[a hybrid's calculation of manganese's light (HSE06 ΔSCF on r2SCAN+U's structure, scaled to measurement)] orthorhombic ordered MgSe0.8S0.2 (#71): Mn²⁺ photoluminescence (PL) energy = 1.9 eV
[r2SCAN+U+rVV10] KCoFe2Br8 (P1): Co quadrupolar coupling constant C_Q (absolute value) = 78.5 MHz, highest nuclear quadrupole resonance frequency of cobalt = 16.8 MHz